RuSiU (space group Pnma)
functional: r2SCAN
theoretical density: 11.50 g cm⁻³
energy relative to competing phases: 20 meV atom⁻¹
atomisation energy per atom: 6.15 eV per atom
D(E_F): 0.78 per eV per atom

Ag(BF4)F (space group C2/c)
functional: r2SCAN
net spin moment: 0.00 μB/atom

LaGeSi (space group P63/mmc)
functional: LDA
mean atomic volume: 21.8 Å^3/atom

CHPO (space group Pmn2_1)
functional: the Bethe-Salpeter equation (on r2SCAN's bands)
lowest singlet exciton binding energy from the Bethe–Salpeter equation: 0.581 eV
energy offset ΔE of the lowest optically bright exciton from the lowest singlet state: 22 meV
total oscillator strength of the lowest bright exciton: 0.30 per nm³
f_osc (first bright exciton, optimal polarization): 0.9 per nm³
ΔE_ST: 41.4 meV

Al2InN3 (space group P3m1)
functional: r2SCAN
ΔE_f: -1.04 eV per atom

Cl6Cs2GePd (space group Fm-3m)
functional: r2SCAN+rVV10
mean atomic volume: 26.4 Å^3/atom

ordered In0.5Al0.5N (space group Pna2_1)
functional: HSE06
calculated minimum direct energy gap: 2.78 eV
lab value: In0.5Al0.5N (alloy, wurtzite, P63mc): optical gap 2.56 eV (film, sputtered on sapphire, degenerate n-type 10^20-10^21 cm-3, Burstein-Moss shifted)

ordered TiSi0.75Ge0.25 (space group Fmmm), tantalum substituting for titanium (site 2 of 2), 1/16 substitution
functional: PBEsol
substitution energy: 0.71 eV

H5RuSr2 (space group I4mm)
functional: r2SCAN
largest site-resolved magnetic moment: 0.14 Bohr magnetons
saturation magnetic polarisation J_s: 0.10 T
Fermi-level spin polarization magnitude: 36 %

AsB (space group P6_3/mmc), +3% biaxial strain in (0001), no Poisson relaxation
functional: r2SCAN+rVV10
remark: without LO-TO splitting
highest phonon wavenumber at q = 0 (without LO–TO splitting): 741 1/cm
lab value: unstrained AsB (zinc blende, F-43m): highest zone-centre phonon 697.7 cm⁻¹ (single crystal, Raman spectroscopy)

BiHHf (space group P4/nmm)
functional: phonons alone in PBEsol, at 300 K
electron mean free path at 300 K: 6.6 nm

Mo2Nb (space group I4/mmm)
functional: PET-MAD-S 1.6 (machine-learned potential)
lowest ω_opt(Γ) (< 0 if imaginary): 161.3 1/cm